When BiZrSbO₆ (P3̄1c) is calculated with r2SCAN, the elastic constant (C11) is 272 GPa, the elastic constant (C12) is 132 GPa, the elastic constant (C13) is 98.2 GPa, the elastic constant (C33) is 151 GPa, the elastic constant (C44) is 70.2 GPa and the elastic constant (C15) is 17.6 GPa.

We ran HSE06 on Cs₂Ga₂As₂O (C2/m) (+2.25% shear strain between [100] and [010]) and found that its lowest optical phonon at the zone centre (negative if imaginary) is 46.29 cm⁻¹.

We ran r²SCAN+rVV10 on Tl₃PbPu₂S₆ (C2/m) and found that its site moments (Pu) is 4.39 μB.

We ran WC on Mg₂ScSn (P4/mmm) (-1.2% biaxial strain in the (001) plane) and found that its density of states within about 0.2 eV of the Fermi level is 0.369 states/eV per atom, its mean Fermi velocity is 6.491 10⁵ m/s, its energy relative to the unstrained cell is 2.985 meV/atom and its mean in-plane stress, positive in tension is -1.904 GPa.

We ran r2SCAN on ScPTe (Pnma) and found that its field gradient Vzz (Sc) is -0.51 ×10²¹ V/m², its field gradient's asymmetry (Sc) is 0.64, its quadrupole coupling size (Sc) is 2.70 MHz, its highest NQR line (Sc) is 0.553 MHz, its field gradient Vzz (P) is -10.4 ×10²¹ V/m² and its field gradient's asymmetry (P) is 0.54.

Experimentally, Y5Si3 (P63/mcm) has a work function of 3.5 eV. We ran r2SCAN on Mn5Si3-type Y₅Si₃ (0001) (outermost layer a half layer of Y, subsurface Y₃Si₃) and found that its work function is 2.35 eV.

We ran r2SCAN on Ca₆Ag₂P (P2₁/c) and found that its formation energy is -0.46 eV per atom.

We ran r²SCAN+rVV10 on Si(110)/Ag₂GeO₃(001) and found that its work of separation is 2.57 J/m², its shortest distance across is 1.65 Å and its interface dipole is -0.55 eV.

We ran r2SCAN on IrSiSe (P2₁/c) and found that its electron Frohlich coupling is 0.169, its electron polaron binding is 7.6 meV, its electron polaron mass is 0.43 m_e, its hole Frohlich coupling is 0.177, its hole polaron binding is 8.0 meV and its hole polaron mass is 0.45 m_e.

When ScAsO₃ (R3m) is calculated with r2SCAN (remark: signs depend on the cell's orientation), the second-harmonic coefficient (d33) is 6.22 pm/V, the second-harmonic coefficient (d22) is 6.13 pm/V and the second-harmonic coefficient (d31) is -1.23 pm/V.

We ran AM05 on Sc₃TiZn₄ (P4/mmm) and found that its density of states within about 0.2 eV of the Fermi level is 0.979 states/eV per atom.

When conduction electrons in ZnGa₃ON₃ (P1) is calculated with r²SCAN with spin–orbit coupling, the Seebeck coefficient at 900 K (doping 1e+18 per cm³) is -426 μV/K, the Seebeck coefficient at 900 K (doping 1e+19 per cm³) is -235 μV/K and the Seebeck coefficient at 900 K (doping 1e+20 per cm³) is -86 μV/K.

We ran r²SCAN+U+rVV10 on CuN₄H₁₂I₄ (C2/m) and found that its magnetic moment is 0.05 μB per atom.

When InSH (P-6m2) is calculated with PET-OMat-S (machine-learned potential), the volume is 14.9 Å³ per atom.

When IrGe (Pnma) (at 600 K) is calculated with r2SCAN, the median speed (heat carriers along the worst direction) is 1.4 km/s and the median lifetime (heat carriers along the worst direction) is 4.0 ps.

Measurements on Ag2CrO4 (Pnma) find a formation enthalpy of -712.1 kJ/mol (298 K). We ran HSE06+D3 on orthorhombic silver(I) chromate (remark: D3 may have made this false) and found that its formation energy is -0.88 eV per atom.